DFT results

## Ba₂PtH₆ in Cmce
DFT-r2SCAN results
dNN(Pt–H): 1.65 Å
dNN(Ba–H): 2.64 Å

## NiAu₂AgIn in P3m1
DFT-r2SCAN results
V/N: 18 Å³ per atom

## Be₃HgTe₄ in P-43m, biaxially strained by +3% in the (110) plane
DFT-r2SCAN results
total energy per atom referenced to zero strain: 15.05 meV/atom
average of the two in-plane principal stresses (tension taken as positive): 3.042 GPa

## zinc-blende GaP in F-43m, Ga vacancy, in the growth that favours it most
r²SCAN with HSE06 band edges results
remark: further charges may be stable
ΔHf (EF = E_VBM + Eg/2): 2.88 eV

## Rb₃K₂NpS₆ in C2/m
r²SCAN+rVV10 results
E_hull: 123 meV/atom
E_coh per atom: 3.62 eV/atom
density ρ: 3.51 g/cm3
formation energy per atom including spin-orbit coupling: -1.336 eV/atom

## (131)-oriented Ca₃Ir₂C surface in C2/c, Ca₃IrC-terminated, with Ir beneath
DFT-r2SCAN results
surface formation energy: 1.0 J/m²

## YVO₃ in P6₃cm
r²SCAN+U results
Y 4d electron count per atom (filled states): 1.2
centroid of the occupied Y 4d PDOS (E_VBM = 0): -4.27 eV
V 3d electron count per atom (filled states): 3.1
centroid of the occupied V 3d PDOS (E_VBM = 0): -2.52 eV
O 2p electron count per atom (filled states): 5.0
centroid of the occupied O 2p PDOS (E_VBM = 0): -3.94 eV

## SrWO₄ in P2₁/c
DFT-r2SCAN results
incompressibility: 54 GPa
expt.: SrWO4 (scheelite, I41/a): bulk modulus = 63 GPa (powder, ADXRD in diamond-anvil cell)

## Ba₂Pd₆InSn in C2/m, 119Sn Mössbauer spectroscopy
DFT-r2SCAN results
Sn IS vs. CaSnO₃ or SnO₂: 1.73 mm/s
Mössbauer quadrupole splitting of tin: 1.64 mm/s
EFG tensor eigenvalue Vzz for Sn: -19.7 ×10²¹ V/m²
(Vxx − Vyy)/Vzz at the Sn site: 0.06

## Rb2AcPuO6 in Fm-3m
r²SCAN+U results
E_hull: 1 meV/atom
density ρ: 6.84 g/cm3

## Tl2PdF4 in C2/m
DFT-r2SCAN results
E_hull: 20 meV/atom
E_coh per atom: 3.41 eV/atom
density ρ: 7.37 g/cm3
formation energy per atom including spin-orbit coupling: -1.671 eV/atom

## KTaO₃ in R-3
DFT-r2SCAN results
formation enthalpy: -2.9 eV/atom
expt.: KTaO3 (perovskite, Pm-3m): formation enthalpy = -1408 kJ/mol (powder, calorimetry)

## La₆Bi₃SbSe₂ in C2/m
r²SCAN+rVV10 results
N_4p(EF) of Se in states/(eV·Se atom): 0.044

## La₄Ni₂Cu in Cc
DFT-r2SCAN results
plasma frequency: 1.78 eV
Fermi velocity vF (rms): 1.94 ×10⁵ m/s
resistivity–mean free path product (ρλ): 32.3 ×10⁻¹⁶ Ω m²
ħω_p,min: 1.72 eV
maximum Drude plasma frequency: 1.84 eV
best-axis ρλ: 30.0 ×10⁻¹⁶ Ω m²

## HfMoAl in Amm2
DFT-r2SCAN results
V/N: 18 Å³ per atom

## Ti₂Nb₂Rh in I4/mmm
DFT-r2SCAN results
elastic tensor component C11: 234 GPa
elastic tensor component C12: 150 GPa
elastic tensor component C13: 127 GPa
elastic tensor component C33: 256 GPa
elastic tensor component C44: 61.8 GPa
elastic tensor component C66: 48.8 GPa

## La4CoNi in P21/m
DFT-r2SCAN results
400–700 nm absorption cross section per volume of a sphere in water in the small-particle limit: 16 μm²/μm³
700–1350 nm absorption cross section per volume of a sphere in water in the small-particle limit: 4.5 μm²/μm³

## Na₂ReO₃ in P6₃/mcm, temperature: 300 K
DFT-r2SCAN results
upper cut-off frequency enclosing 50% of the integrated spectral thermal conductivity κ(ω) for 100 nm grains: 59 cm⁻¹
upper cut-off frequency enclosing 90% of the integrated spectral thermal conductivity κ(ω) for 100 nm grains: 744 cm⁻¹

## V₅NiRu₆ in Immm
DFT-r2SCAN results
density of electronic states at εF: 0.81 per eV per atom

## Y2Au3Sn2 in R-3m
DFT-r2SCAN results
imaginary part of the interband dielectric function at 3 eV: 12
imaginary part of the interband dielectric function at 5 eV: 6.9

## Ni₂MnSbO₆ in P1
r²SCAN+U results
local magnetic moment on Mn: 3.37 μ_B

## NiAu2As2 in P-1
r²SCAN+rVV10 results
calculated Eg: 0.0 eV

## BaSrBi in P4/nmm
r²SCAN+rVV10 results
dNN(Sr–Bi): 3.56 Å
dNN(Ba–Bi): 3.68 Å

## MgHg₅SeTe₅ in P3m1, under uniaxial strain of -2.25% in the [1-100] direction, other dimensions fixed
DFT-r2SCAN results
remark: doubtful: the k-mesh, or the interpolation on it, may be too coarse
optical reflectance for 589 nm light: 36.47 %
n(589 nm): 3.441
extinction coefficient k at 589 nm: 1.394